Na2BiAuO4 (C2/m, monoclinic) | DFT-r2SCAN | shear elastic modulus: 24 GPa | elastic modulus (E): 63 GPa
K2Be2TeS4 (C2/m, monoclinic) | r2SCAN+rVV10 | cell volume per atom: 23.3 Å3/atom
YPaPoO6 (C2/m) | DFT-r2SCAN | electronic contribution to the dielectric constant: 5.91 | frequency of the lowest-lying optic mode at the zone centre: -75 cm-1 | highest optical phonon frequency for q → 0 including the nonanalytic term: 629 cm-1
SrAs2O6 (P-31m, trigonal), ion: Cu, by: interstitial, directions: 1 | r2SCAN (on a learned potential's structures, which DFT didn't relax again where its forces were small, with any size correction from that potential's own relaxations) | Cu interstitial migration barrier: 0.34 eV
Ca (Im-3m, cubic) | DFT-r2SCAN | crystallographic density Dx: 1.54 g/cm³; vs measured: density = 1.52 g/cm³ (bcc, 753 K)
BaPt2O4 (Pnma, orthorhombic) | DFT-r2SCAN | calculated band gap Eg: 1.55 eV
LuYS2 (R-3m, rhombohedral) | DFT-r2SCAN | electrical resistivity of a square nanowire 8 nm wide at 300 K (r2SCAN): 40.7 μΩ cm
EuTcH8 (I4mm, tetragonal) | DFT-r2SCAN | formation enthalpy: -0.21 eV per atom
Ba3MgS3Cl2 (P63/mcm, hexagonal) | r2SCAN+rVV10 | cell volume per atom: 27.0 Å3/atom
Li6PAs (P-6m2), +4.5% biaxial strain in the (10-10) plane, other dimensions held | optB86b-vdW | electron effective mass m*: 0.31 m_e
Bi2MoO6 (Aea2, orthorhombic) | r2SCAN+rVV10 | crystallographic density Dx: 8.22 g/cm³ | E_hull (compound itself excluded from the hull): -31 meV atom⁻¹ | cohesive energy (E_coh): 4.93 eV per atom; vs measured: Bi2MoO6 (γ, koechlinite, Pca21): density = 8.26 g/cm³ (pycnometry)
CsAgCl2 (Pna21) | DFT-r2SCAN | cell volume per atom: 33.2 Å3/atom; vs measured: CsAgCl2 (Cmcm): volume = 29.84 Å³/atom (diffraction)
PtSbTe (P213, cubic) | DFT-r2SCAN | K0: 101 GPa
MgCdZnO3 (P1), P1 order with 53% unlike pairs | HSE06@PBE | calculated band gap Eg: 2.35 eV
EuCN2 (R-3m, rhombohedral) | r2SCAN+rVV10 | crystallographic density Dx: 4.90 g/cm³ | E_hull (compound itself excluded from the hull): -186 meV atom⁻¹ | cohesive energy (E_coh): 5.89 eV per atom | D(EF): 0.04 per eV per atom
Nb2AlC (P63/mmc, hexagonal), cell parameters taken from Nb2SC | DFT-PBE | density of states N(E) averaged over approximately EF ± 0.2 eV: 0.347 states/eV per atom
Ba2CdP2 (Cmc21, orthorhombic) | DFT-PBE | crystallographic density Dx: 4.82 g/cm³ | E_hull (compound itself excluded from the hull): -56 meV atom⁻¹ | cohesive energy (E_coh): 3.21 eV per atom
Al2B2P3N (Fmm2, orthorhombic) | PET-OMat-S (machine-learned potential) | Hill shear modulus: 82.61 GPa | polycrystalline Young's modulus (Hill): 205.5 GPa | max. Γ phonon freq. (computed cell): 748.3 cm-1 | E_mix (ref. AlBN2 and AlBP2, both P-4m2): 133.4 meV atom⁻¹ | ν_VRH: 0.244 | aggregate compressional wave velocity VP: 9.367 km/s
Co2Nb4O13 (P-1, triclinic) | r2SCAN+U | largest site-resolved magnetic moment: 2.95 μB | Js: 0.00 T | min(E_non-FM) − EFM: -129.3 meV per magnetic atom
BaZrO3 (I4/mcm) | MACE-MPA-0+D3(BJ) (machine-learned potential) | formation enthalpy: -3.47 eV per atom; vs measured: BaZrO3 (Pm-3m): formation enthalpy = -1780 kJ/mol (298 K, Barin's thermochemical tables)
NaTiO(PO4) (Cc) | DFT-PBEsol | calculated minimum direct band gap: 3.22 eV
CdZnGeO4 (I212121, orthorhombic) | DFT-r2SCAN | total magnetic moment per atom: 0.00 Bohr magnetons per atom
CaPbO3 (Cmcm) | DFT-r2SCAN | formation enthalpy: -1.93 eV per atom
Li2PdSb (F-43m, cubic) | rev-vdW-DF2 | cell volume per atom: 16.4 Å3/atom
CsNaS (P4/nmm, tetragonal), at a pressure of 1.5 GPa | DFT (LDA) | electron effective mass m*: 0.59 m_e
Cs2Na2TeS (P4mm, tetragonal), superlattice with 1/1 periodicity | DFT-PBE | formation enthalpy: -1.03 eV per atom
In3GaP4 (P-43m) | MACE-MPA-0 (machine-learned potential) | formation enthalpy: -0.27 eV per atom
KNb(CN)3 (P-6m2) | DFT-r2SCAN | crystallographic density Dx: 2.49 g/cm³ | E_hull (compound itself excluded from the hull): 681 meV atom⁻¹ | cohesive energy (E_coh): 5.43 eV per atom | D(EF): 0.14 per eV per atom
A-site-ordered perovskite LaCu3Mn4O12 | DFT-r2SCAN | crystallographic density Dx: 6.34 g/cm³ | E_hull (compound itself excluded from the hull): -5 meV atom⁻¹ | cohesive energy (E_coh): 5.04 eV per atom | D(EF): 0.20 per eV per atom
LuInO3 (R-3c, rhombohedral) | DFT-PBEsol | lowest optical-branch frequency at the BZ center (negative for an imaginary mode): -144.4 cm-1
Cs3Rb(TeO3)2 (P321, trigonal) | DFT-HSE06 | calculated band gap Eg: 4.65 eV
Ni3O3F (R-3m, rhombohedral) | r2SCAN+U | formation enthalpy: -1.28 eV per atom